{"compound": "rhombohedral ZnIn2SnO6", "space_group": "R3", "method": "DFT (r2SCAN)", "wavenumber of the most intense Raman band [cm⁻¹]": 635, "Raman peak area percent (strongest line)": 17, "absolute Raman efficiency of the dominant peak [×10⁻⁹ per cm per sr]": 50, "spectrally integrated Raman efficiency (all bands) [×10⁻⁹ per cm per sr]": 300, "orientationally averaged clamped-ion permittivity": 4.37}
{"compound": "half-Heusler zirconium nickel tin", "method": "DFT (r2SCAN)", "wavenumber of the most intense Raman band [cm⁻¹]": 226, "Raman peak area percent (strongest line)": 67, "absolute Raman efficiency of the dominant peak [×10⁻⁹ per cm per sr]": 4000, "spectrally integrated Raman efficiency (all bands) [×10⁻⁹ per cm per sr]": 6000, "orientationally averaged clamped-ion permittivity": 19.31}
{"compound": "monoclinic InSbSe", "space_group": "Cm", "method": "r2SCAN+rVV10 and r2SCAN", "wavenumber of the most intense Raman band [cm⁻¹]": 129, "Raman peak area percent (strongest line)": 74, "absolute Raman efficiency of the dominant peak [×10⁻⁹ per cm per sr]": 15000, "spectrally integrated Raman efficiency (all bands) [×10⁻⁹ per cm per sr]": 20000, "orientationally averaged clamped-ion permittivity": 7.70}
{"compound": "orthorhombic silver gallium sulfide", "method": "DFT (r2SCAN)", "wavenumber of the most intense Raman band [cm⁻¹]": 284, "Raman peak area percent (strongest line)": 58, "absolute Raman efficiency of the dominant peak [×10⁻⁹ per cm per sr]": 1900, "spectrally integrated Raman efficiency (all bands) [×10⁻⁹ per cm per sr]": 3300, "orientationally averaged clamped-ion permittivity": 6.13, "lab value": "AgGaS2 (I-42d): electronic permittivity 5.7 (optical reflectivity)"}
{"compound": "triclinic SrIn(BF4)F2", "space_group": "P1", "method": "r2SCAN+rVV10 and r2SCAN", "wavenumber of the most intense Raman band [cm⁻¹]": 774, "Raman peak area percent (strongest line)": 17, "absolute Raman efficiency of the dominant peak [×10⁻⁹ per cm per sr]": 9.6, "spectrally integrated Raman efficiency (all bands) [×10⁻⁹ per cm per sr]": 57, "orientationally averaged clamped-ion permittivity": 2.37}
{"compound": "wolframite-type MgWO4", "space_group": "P2/c", "method": "DFT (r2SCAN)", "wavenumber of the most intense Raman band [cm⁻¹]": 921, "Raman peak area percent (strongest line)": 35, "absolute Raman efficiency of the dominant peak [×10⁻⁹ per cm per sr]": 410, "spectrally integrated Raman efficiency (all bands) [×10⁻⁹ per cm per sr]": 1200, "orientationally averaged clamped-ion permittivity": 4.10}
{"compound": "orthorhombic ammonium aluminum carbonate hydroxide (NH4Al(CO3)(OH)2)", "space_group": "Pnma", "method": "r2SCAN+rVV10 and r2SCAN", "wavenumber of the most intense Raman band [cm⁻¹]": 3561, "Raman peak area percent (strongest line)": 18, "absolute Raman efficiency of the dominant peak [×10⁻⁹ per cm per sr]": 59, "spectrally integrated Raman efficiency (all bands) [×10⁻⁹ per cm per sr]": 330, "orientationally averaged clamped-ion permittivity": 2.46}
{"compound": "FeSi2", "space_group": "Cmce", "method": "DFT (r2SCAN)", "wavenumber of the most intense Raman band [cm⁻¹]": 213, "Raman peak area percent (strongest line)": 25, "absolute Raman efficiency of the dominant peak [×10⁻⁹ per cm per sr]": 14000, "spectrally integrated Raman efficiency (all bands) [×10⁻⁹ per cm per sr]": 56000, "orientationally averaged clamped-ion permittivity": 21.00, "lab value": "electronic permittivity 31.4"}
{"compound": "tetragonal NaPrO2", "space_group": "I4_1/amd", "method": "DFT (r2SCAN)", "wavenumber of the most intense Raman band [cm⁻¹]": 386, "Raman peak area percent (strongest line)": 45, "absolute Raman efficiency of the dominant peak [×10⁻⁹ per cm per sr]": 140, "spectrally integrated Raman efficiency (all bands) [×10⁻⁹ per cm per sr]": 320, "orientationally averaged clamped-ion permittivity": 3.68}
{"compound": "rhombohedral SrSn4(PO4)6", "space_group": "R-3", "method": "DFT (r2SCAN)", "wavenumber of the most intense Raman band [cm⁻¹]": 449, "Raman peak area percent (strongest line)": 32, "absolute Raman efficiency of the dominant peak [×10⁻⁹ per cm per sr]": 81, "spectrally integrated Raman efficiency (all bands) [×10⁻⁹ per cm per sr]": 250, "orientationally averaged clamped-ion permittivity": 2.75}
{"compound": "YAB (YAB)", "method": "DFT (r2SCAN)", "wavenumber of the most intense Raman band [cm⁻¹]": 1023, "Raman peak area percent (strongest line)": 28, "absolute Raman efficiency of the dominant peak [×10⁻⁹ per cm per sr]": 11, "spectrally integrated Raman efficiency (all bands) [×10⁻⁹ per cm per sr]": 41, "orientationally averaged clamped-ion permittivity": 3.08}
{"compound": "NiAs-type TiAs", "space_group": "P63/mmc", "method": "DFT (r2SCAN)", "wavenumber of the most intense Raman band [cm⁻¹]": 191}